- tetragonal PbTiO3 (P4mm): r²SCAN V(300 K) 13.32 Å3/atom, mass density at 300 K 7.55 g/cm^3, bulk modulus K_0 in the static approximation 41 GPa, C_p(300 K) 101.0 J/(mol K), specific heat capacity at 300 K 0.333 J g⁻¹ K⁻¹; vs experimental value: volume 12.67 Å³/atom (158 K, diffraction), density 7.9 g/cm³ (single crystal), bulk modulus 81.56 GPa, heat capacity 104.4 J/(mol K) (298 K)
- ordered W0.875Mo0.125 (Im-3m): r²SCAN V(300 K) 15.96 Å3/atom, mass density at 300 K 17.98 g/cm^3, bulk modulus K_0 in the static approximation 314 GPa, 0 K bulk modulus 312 GPa, 300 K bulk modulus 309 GPa, C_p(300 K) 24.1 J/(mol K)